Calculated properties

Sr3Ga3Ge2 [Cmcm] by DFT (r2SCAN) -> elastic constant (C44) 30.7 GPa, elastic constant (C55) 41.9 GPa, elastic constant (C66) 32.1 GPa
Rb3ReBr2F6 [#12] by DFT (r2SCAN) -> nearest neighbours (Re–F) 1.87 Å, nearest neighbours (Rb–F) 2.95 Å, nearest neighbours (Rb–Br) 3.25 Å
RbAuUTe3 [#63] by r²SCAN+rVV10 shifted to the HSE06 gap -> calculated onset above band gap 0.43 eV, direct absorption at 589 nm 6.4 per μm, efficiency of an ideal solar cell 0.5 μm thick by direct absorption 20.2 %
ordered Mg0.75Zn0.25O [#123] by DFT (r2SCAN) -> electron Frohlich coupling 1.64, electron polaron binding 136 meV, electron polaron mass 0.48 m_e, mean longitudinal polar phonon 81 meV
PbGe8Si3 [#156] by DFT (PBEsol) -> volume 23.3 Å³ per atom
Pd8Zn2S [#71] by DFT (r2SCAN) -> nearest neighbours (Pd–S) 2.30 Å, nearest neighbours (Pd–Zn) 2.68 Å, nearest neighbours (Pd–Pd) 2.69 Å
Sr6SbP2I3 [#12], 121Sb Mössbauer resonance by r²SCAN+rVV10 -> isomer shift against InSb (Sb) 1.55 mm/s, quadrupole coupling (Sb) -2.20 mm/s, field gradient Vzz (Sb) 5.03 ×10²¹ V/m², field gradient's asymmetry (Sb) 0.02
C15 LaPt2 [#227] by optB88-vdW -> lattice constant a 7.866 Å; vs experimental value: a = 7.755 Å (diffraction)
fluorite-type nickel disilicide by DFT (r2SCAN) (remark: without LO-TO splitting) -> highest zone-center phonon 338 cm⁻¹
Y2CoNiC [#123] by DFT (r2SCAN) -> volume 17.2 Å³ per atom
ZnInGaO4 (indium gallium zinc oxide) [#160] by DFT (r2SCAN) -> mean linear thermal expansion at 300 K 6.0 ppm/K, mean linear thermal expansion from 300 to 1000 K 7.4 ppm/K, fully quasi harmonic thermal expansion at 300 K 6.1 ppm/K, mean Gruneisen parameter at 300 K 1.14, thermal pressure at 300 K 3.2 MPa/K, zero point swelling 0.71 % of volume
CuScSnTe2Se [#63] by DFT (r2SCAN) -> mean Bader charge (Cu) 0.23 e, mean Bader charge (Sc) 1.70 e, mean Bader charge (Sn) 0.90 e, mean Bader charge (Te) -0.89 e, mean Bader charge (Se) -1.05 e
AgGaGe2O6 [#15] by DFT (r2SCAN) -> magnetic moment 0.00 μB per atom
La2CuSb4 [#115] by r²SCAN+rVV10 -> resistivity times mean free path along worst axis 173 ×10⁻¹⁶ Ω m²
ordered Cd0.2Zn0.8Te0.8S0.2 [#44] by r²SCAN and r²SCAN+rVV10 (remark: signs depend on the cell's orientation) -> Pockels coefficient (r13) 3.59 pm/V, Pockels coefficient (r51) 3.51 pm/V, Pockels coefficient (r42) -3.48 pm/V, Pockels coefficient (r23) -3.29 pm/V, Pockels coefficient (r33) 0.08 pm/V
Cs3CeF7 [Cm] by r²SCAN shifted to the HSE06 gap -> onset of direct absorption at 1 per μm 5.14 eV, calculated onset above band gap 0.00 eV, onset of direct absorption at 10 per μm 5.26 eV, direct absorption at 589 nm 0.00 per μm, efficiency of an ideal solar cell 0.5 μm thick by direct absorption 0.0 %
NbBr3 (niobium tribromide) [#2] by r²SCAN+rVV10 shifted to the HSE06 gap -> calculated onset above band gap 0.09 eV, onset of direct absorption at 10 per μm 1.57 eV, direct absorption at 589 nm 1.0 per μm, efficiency of an ideal solar cell 0.5 μm thick by direct absorption 27.8 %
ordered BaAs2.25P0.75 [#1] by DFT (PBEsol) -> longitudinal speed of sound in a polycrystal 3.528 km/s, transverse speed of sound in a polycrystal 1.945 km/s, elastic Debye temperature 215.8 K
Ag2WBr6 [#148], under biaxial strain of +1.5% in the (0001) plane by r²SCAN+rVV10 -> reflectance at 589 nm 14.97 %, refractive index at 589 nm 2.001, extinction coefficient at 589 nm 0.639, refractive index at 193 nm 2.358, extinction coefficient at 193 nm 0.954
CaAlGe [#62] by DFT (r2SCAN) -> density 3.56 g/cm³
K3Li2RuF9 [#164] by DFT (r2SCAN) -> site moments (Ru) 1.18 μB
YAuZnIn [#216] by PET-OMAD-S (machine-learned potential) -> volume 19.8 Å³ per atom
Ti4CrRh3 [#123] by DFT (r2SCAN) -> mean Bader basin volume (Ti) 9.9 Å³, mean Bader basin volume (Cr) 16.4 Å³, mean Bader basin volume (Rh) 20.0 Å³
ScVGe [P4/nmm] by DFT (r2SCAN) (remark: metallic, and in good metals electrons carry most of the heat) -> bulk over shear modulus 2.35, longitudinal sound speed 5.88 km/s, transverse sound speed 3.06 km/s, mean sound speed 3.42 km/s, Debye temperature 396 K, minimum lattice thermal conductivity 1.0 W/(m K)
RbSmMgS3 [P21/m], S 2p core level, reference: 2H-TaS2, in space group 194 by DFT (r2SCAN) -> binding energy from the valence band top 160.02 eV, binding energy shift -0.79 eV, initial state part of the shift -1.85 eV, screening part of the shift 1.06 eV
La2RhPtP2 [P-6m2] by DFT (r2SCAN) -> density of states within about 0.2 eV of the Fermi level 0.298 states/eV per atom
Bi4GeTe7 [#164] by DFT (r2SCAN) -> calculated band gap 0.99 eV; vs experimental value: band gap 0.22 eV (0 K, intrinsic conductivity against temperature)
Cs3GeAsSe5 [#14] by r²SCAN+rVV10 -> mean Bader charge (Cs) 0.80 e, mean Bader charge (Ge) 0.99 e, mean Bader charge (As) 0.53 e, mean Bader charge (Se) -0.78 e
Na3As (sodium arsenide) [#225] by the study of doping limits (r²SCAN+rVV10, against HSE06's band edges) -> n-type doping limit below the conduction-band bottom 0.33 eV
WSe2 (tungsten diselenide) [#187], electron transport by r²SCAN+SOC (remark: The undoped crystal's own electrons and holes change the coefficient by 10 μV/K or more up to 10¹⁸ per cm³ at 900 K, and the second set's often at heavier doping and lower temperature too. Those values hang on the gap, and on giving electrons and holes the same relaxation time. r2SCAN usually makes a gap too narrow. HSE06 gives these bands a gap of 1.42 eV) -> highest power factor over relaxation time (300 K) 18 ×10¹⁰ W/(m K² s), highest power factor over relaxation time (600 K) 53 ×10¹⁰ W/(m K² s), highest power factor over relaxation time (900 K) 83 ×10¹⁰ W/(m K² s)
SnSi3Ge3C [#8] by optB86b-vdW (remark: doubtful: it includes the strain energy of another functional's geometry) -> formation energy 0.28 eV per atom
YNi3Si2 [P6/mmm] by DFT (r2SCAN) -> formation energy -0.72 eV per atom